Calculated properties

film of PtSi(011) (Pnma) on InP(110) (F-43m) by r²SCAN+rVV10 (remark: this method failed a lab check: work of separation) => work of separation per unit area 1.52 J m⁻²
Hf5NiSb3 [P63/mcm] by r2SCAN => density of electronic states at εF 0.60 per eV per atom
Cr9C7N2 [Immm] by r2SCAN => theoretical density 6.03 g/cm³, E_hull (compound itself excluded from the hull) 131 meV/atom, cohesive energy of the solid 5.30 eV/atom, Fermi-level density of states 0.31 per eV per atom
ordered In0.5Al0.5Te [I4/mcm] by r²SCAN + SOC => valence-band spin splitting Δv 0.00 meV, coefficient α of the SOC-induced valence-band spin splitting 0.00 eV Å, conduction-band spin splitting 0.00 meV, conduction-band spin-splitting coefficient α 0.00 eV Å
Mg3ZrNi4 [P4/mmm] by r2SCAN => Zr 4d orbital occupancy per atom 3.3, band center ε_4d − EF of occupied Zr states -2.82 eV, Ni 3d orbital occupancy per atom 9.0, band center ε_3d − EF of occupied Ni states -1.90 eV
LiAsTeO6 [P-31c] by r2SCAN => Te 5p orbital occupancy per atom 1.3, occupied Te 5p band centre relative to the VBM -5.10 eV, O 2p orbital occupancy per atom 4.9, occupied O 2p band centre relative to the VBM -2.28 eV
SnGe4O10 [P-1], (-112) surface by r2SCAN => valence band maximum below the vacuum level 8.0 eV
Sm2Te3 [Pnma] by HSE06+D3 (remark: 4f levels left out) => calculated band-gap energy 0.2 eV; vs expt.: band gap = 0.7 eV